Computed values

AgSb (No. 12) / r2SCAN / Fermi-level DOS including spin-orbit effects 0.28 per eV per atom
Mo₃N₄ (No. 60) / r2SCAN / average volume per atom 11 Å^3/atom
Ag₈Zn₄Bi (No. 139) / r2SCAN / DOS at the Fermi level 0.30 per eV per atom
Pb₄SnS₅(110) slab (No. 87), 13.1 Å film / EV93 / calculated band gap 1.5 eV [measured: bulk Pb0.8Sn0.2S (alloy, Pnma): band gap = 1.22 eV (295 K, diffuse reflectance)]
Cu₂HgIn₂Se₅ (No. 8) / PBEsol / lowest zone-center optical phonon frequency (negative if imaginary) 25.93 cm-1
La₃Rh₄As₄ (No. 71) / r2SCAN / average volume per atom 20 Å^3/atom
a-Si:H (27 at.% H, density 2.090 g/cm³) / r2SCAN+rVV10 (remark: a learned potential made the glass; this method failed its lab check; its conductivities tend to be low) / Allen-Feldman thermal conductivity at 600 K 0.608 W m⁻¹ K⁻¹
Sr₂PtBi₂ (No. 12) / r2SCAN+rVV10 / worst-axis resistivity scaling figure of merit ρ0 × λ 58.8 ×10⁻¹⁶ Ω m² / spin polarization of the current 9 %
BaMn(PO₄)F₂(121̄) slab (No. 14), top layer O, then O, BaOF, O (out of OF) and P, from the bulk band edges / r2SCAN+U / surface EA 5.1 eV
MgSe (P42/mnm), +3.38% shear strain between [001] and [110] / PET-MAD-S 1.6 (machine-learned potential) / mean κ_lat (T = 300 K) 9.206 W m⁻¹ K⁻¹ / lattice thermal conductivity κ⊥ (normal to c) at 300 K 8.149 W m⁻¹ K⁻¹ / κL along the c axis at 300 K 11.32 W m⁻¹ K⁻¹ / isotropic average of the lattice thermal conductivity tensor at 300 K in the absence of isotopic disorder 9.630 W m⁻¹ K⁻¹
ordered Rb₀.₅K₀.₅SnBi (No. 156) / r2SCAN+rVV10 / mean Bader effective charge QB of Rb 0.72 e / mean Bader effective charge QB of K 0.75 e / mean Bader effective charge QB of Sn -0.12 e / mean Bader effective charge QB of Bi -0.62 e
La₂MgPt₄Sn₃ (No. 115) / r2SCAN / lightness (L*) 75 / a* value -4 / CIE 1976 b* coordinate 14 / CIELAB chroma 14
Lu3Ti13C8 (R-3m) / r2SCAN / average volume per atom 15 Å^3/atom
La₂Rh₂Al (No. 71) / r2SCAN / electric field gradient Vzz at Al 3.06 ×10²¹ V/m² / EFG asymmetry parameter η at the Al site 0.50 / magnitude of CQ(Al) 10.8 MHz / highest ν_NQR(Al) 3.11 MHz
Hg₂(H₄TeO₆)(H₆TeO₆)·2H₂O (No. 2), holes / r2SCAN + spin-orbit coupling / peak thermoelectric power factor per relaxation time at 300 K 8.5 ×10¹⁰ W/(m K² s) / peak thermoelectric power factor per relaxation time at 600 K 12 ×10¹⁰ W/(m K² s) / peak thermoelectric power factor per relaxation time at 900 K 12 ×10¹⁰ W/(m K² s)
Mn2As2O7 (C2/m), (110) surface, 15.7 Å film / HLE17 (remark: not the ground state) / surface EA 5.6 eV